Calculated properties

Compound  Symmetry  Case  Theory  Remark  Calculated energy gap [eV]  experiment
WMo3Ru4  P-6m2  -  HISS  -  0.00  -
spinel tin nitride  Fd-3m  structure from r2SCAN relaxation  QSGW  -  2.09  band gap = 1.6 eV (γ, spinel, direct, approximate)
Tl2Sn2S5  C2/c  -  HSE06 hybrid DFT  -  2.12  band gap = 1.17 eV
HfNiGe2  Pmn2_1  biaxial ε∥ = -1.5%, (100) plane  DFT (PBEsol)  -  0.00  -
PdAu5  Cmmm  -  DFT-LDA  -  0.00  -
lanthanum disilicide  P6/mmm  -  HSE06 hybrid DFT  -  0.00  LaSi2 (tetragonal, I41/amd): band gap = 0 eV (a metal, no gap)
kesterite Ag2ZnSiS4  -  -  HSE06 hybrid DFT  -  2.81  Ag2ZnSiS4 (Pc): optical gap = 3.28 eV (at an unstated temperature, by diffuse reflectance spectroscopy)
AgMgGaTe3  Cm  -  HSE06 hybrid DFT  -  1.06  -
K3PuV2O8  P-3m1  -  HSE06 hybrid DFT  -  2.20  -
CsPb3Br7  C2/m  -  HSE06 hybrid DFT  -  3.31  -
CoRhAs6  C2/m  -  HSE06 hybrid DFT  -  0.21  -
CrMoO4  Cmmm  -  r2SCAN meta-GGA  -  0.76  -
Y8Te3  R-3m  under an applied pressure of 8 GPa  DFT (PBEsol)  -  0.00  -
MgTi3O4  R-3  -  r2SCAN+U  -  0.78  -
Y2TaNbO8  C2  -  r2SCAN meta-GGA  doubtful: two programs disagree under PBEsol  4.13  -
monoclinic bismuth titanate  -  -  HSE06 hybrid DFT  -  3.83  Bi4Ti3O12 (orthorhombic layered perovskite (Aurivillius), Aea2): band gap = 3.33 eV (powder, UV-vis diffuse reflectance spectroscopy)
barium zincate  R-3m  -  HSE06 hybrid DFT  -  3.88  -
Ba3TaSe6  C2/m  -  r2SCAN meta-GGA  -  0.00  -
C11H12N6O3  Cc  -  HSE06 hybrid DFT  -  4.15  -
BaPuV2O8  C2/m  -  HSE06 hybrid DFT  -  3.27  -
La4InSbS9  P41212  -  PBE+D3  -  2.18  optical gap = 2.07 eV
CaNiSbO(PO4)2  Pnma  -  r2SCAN+U  -  0.32  -
CaLaCuAg  F-43m  -  r2SCAN meta-GGA  -  0.00  -
GaTaO4  Cmmm  +1% uniaxial strain along [010]  HSE06 hybrid DFT  -  3.66  unstrained GaTaO4 (P2/c): band gap = 4.61 eV (powder, diffuse reflectance)
LiCuSiS3  C2221  -  HSE06 hybrid DFT  -  3.07  -
SBr  Aea2  under an applied pressure of 2 GPa  HSE06+D3  -  2.99  -
Fe3Cr2Sb(PO4)6  P1  -  HSE06 hybrid DFT  -  1.75  -
tungsten trioxide  I-43m  -  HSE06 hybrid DFT  -  2.69  WO3 (monoclinic, P21/c): band gap = 2.8 eV
CsSnSb  P6_3mc  (11-20) slab, 4.5 Å thick  HSE12s  -  1.24  -
KBrF2  P63/mmc  on the lattice of RbBrF2  HSE06 hybrid DFT  -  4.49  -
strontium pyroniobate  C2/m  with the lattice vectors of Ca2Nb2O7  HSE06 hybrid DFT  -  5.76  unstrained Sr2Nb2O7 (layered perovskite, Cmc21): band gap = 3.9 eV
Ga2In3N5  R3m  -  HSE06 hybrid DFT  -  1.04  -